Computed values

Calculations on rhombohedral LiS2Sc (space group R-3m, no. 166) (+2.25% uniaxial deformation along [1-100]) with PBE0 yield a calculated band gap of 3.2 eV. Calculations on tetragonal ordered Rb0.5Na0.5H (space group P4/nmm, no. 129) with HSE06 yield a calculated band gap of 3.8 eV. With HSE06, we obtain for tetragonal FLi4MnO4 (space group I-4, no. 82) a calculated band gap of 3.7 eV. With PBE, we obtain for rhombohedral tellurium(VI) oxide (space group R-3, no. 148) a calculated band gap of 2.3 eV. When TeO3 (VF3-type rhombohedral (phase I, beta-TeO3), R-3c) is measured, the band gap is 3.25 eV (powder). With HSE06, we obtain for orthorhombic thorium oxycarbonate (space group Amm2, no. 38) a calculated band gap of 6.1 eV. With r2SCAN, we obtain for trigonal C3Li2N6Th (space group P3_112, no. 151) a calculated band gap of 4.1 eV. Calculations on monoclinic KLiO3Ti (space group C2/c, no. 15) with HSE06 yield a calculated band gap of 5.3 eV. With HSE06, we obtain for AgInSiSe4 (space group I-4) a calculated band gap of 2.3 eV. Calculations on the tetragonal AlAs3In2(100) surface (space group I-4m2, no. 119) (d_slab = 4.3 Å) with PBE0@PBE yield a calculated band gap of 2.9 eV. With PBE, we obtain for orthorhombic CSiTaW (space group Pmm2, no. 25) a calculated band gap of 0.0 eV. With r2SCAN, we obtain for BaNdO(BO3) (space group Amm2) (remark: 4f levels left out) a calculated band gap of 3.8 eV. Calculations on orthorhombic trisilicon tetranitride (space group Cmc2_1, no. 36) with r2SCAN yield a calculated band gap of 1.7 eV. Measurements on Si3N4 (amorphous) find a band gap of 5.0 eV (approximate value). With r2SCAN, we obtain for orthorhombic CHf2Si (space group Pmn2_1, no. 31) a calculated band gap of 0.0 eV. Calculations on rhombohedral H2Rb3SbSn (space group R3m, no. 160) with r2SCAN+rVV10 yield a calculated band gap of 1.4 eV. Calculations on orthorhombic CuNaS (space group Pnma, no. 62) with r2SCAN+rVV10 yield a calculated band gap of 1.5 eV. Calculations on rhombohedral Bi2O4Sr (space group R-3m, no. 166) with HSE06 yield a calculated band gap of 3.2 eV. Calculations on zinc blende ZnS (space group F-43m, no. 216) with HSE06@PBE yield a calculated band gap of 3.4 eV. In the lab, it shows a band gap of 3.6 eV (sphalerite). Calculations on HgZnI4 (space group I-4) with HSE06 yield a calculated band gap of 2.7 eV. With PBE+SOC, we obtain for AlSb (space group F-43m) (on the lattice of GaSb) a calculated band gap of 1.0 eV. Measurements on unstrained AlSb (zincblende, F-43m) find a band gap of 1.65 eV. Calculations on orthorhombic ordered Ge0.5Si0.5O2 (space group Fmmm, no. 69) (under an applied pressure of 12 GPa) with r2SCANh yield a calculated band gap of 5.9 eV. With WC, we obtain for a 2D slab of tellurium(I) iodide (strained -1.5% along both in-plane axes) a calculated band gap of 0.7 eV. With GW (G0W0@PBE), we obtain for trigonal BeS2Zn (space group P3m1, no. 156) (+3% (0001) biaxial strain, out-of-plane dimension fixed) a calculated band gap of 4.3 eV. Calculations on hexagonal Al3BC (space group P6_3/mmc, no. 194) with GW (G0W0@r2SCAN) yield a calculated band gap of 1.1 eV. Calculations on ammonium fluoride-III with HSE06 yield a calculated band gap of 8.9 eV.